Calculated properties

[DFT-r2SCAN] NbCd4 [I4/mmm]: B_0 = 80 GPa
[DFT-PBEsol] La2ThV2N6 [I4/mmm]: computed VBM–CBM gap = 0.00 eV
[DFT-r2SCAN] Sr3AuSi2 [Pnma]: mean Bader charge on strontium atoms = 1.34 e, mean Bader charge on gold atoms = -1.30 e, mean Bader charge on silicon atoms = -1.36 e
[DFT-PBEsol] B31 NiSi, -1% biaxial strain in the (100) plane (remark: without LO-TO splitting): ω_max(Γ) = 420 cm^-1; vs expt.: NiSi (Pnma): highest zone-centre phonon 398 cm⁻¹ (film, Raman scattering at room temperature)
[r2SCAN+rVV10] tetragonal SnP: modulus of rigidity = 44 GPa, E-modulus = 109 GPa
[DFT-r2SCAN] SrCu4As2 [R-3m]: density of states at the Fermi level = 0.21 per eV per atom
[DFT-r2SCAN] Ti2Co2In [Cmmm]: NN Ti–Co separation = 2.48 angstrom, NN Co–In separation = 2.56 angstrom
[r2SCAN+rVV10] La2Ir [P-3m1]: interband contribution to ε_2 at 0.5 eV = 30, interband contribution to ε_2 at 0.75 eV = 29, interband contribution to ε_2 at 1 eV = 32, interband contribution to ε_2 at 1.25 eV = 32, interband contribution to ε_2 at 1.5 eV = 22, interband contribution to ε_2 at 2 eV = 8.9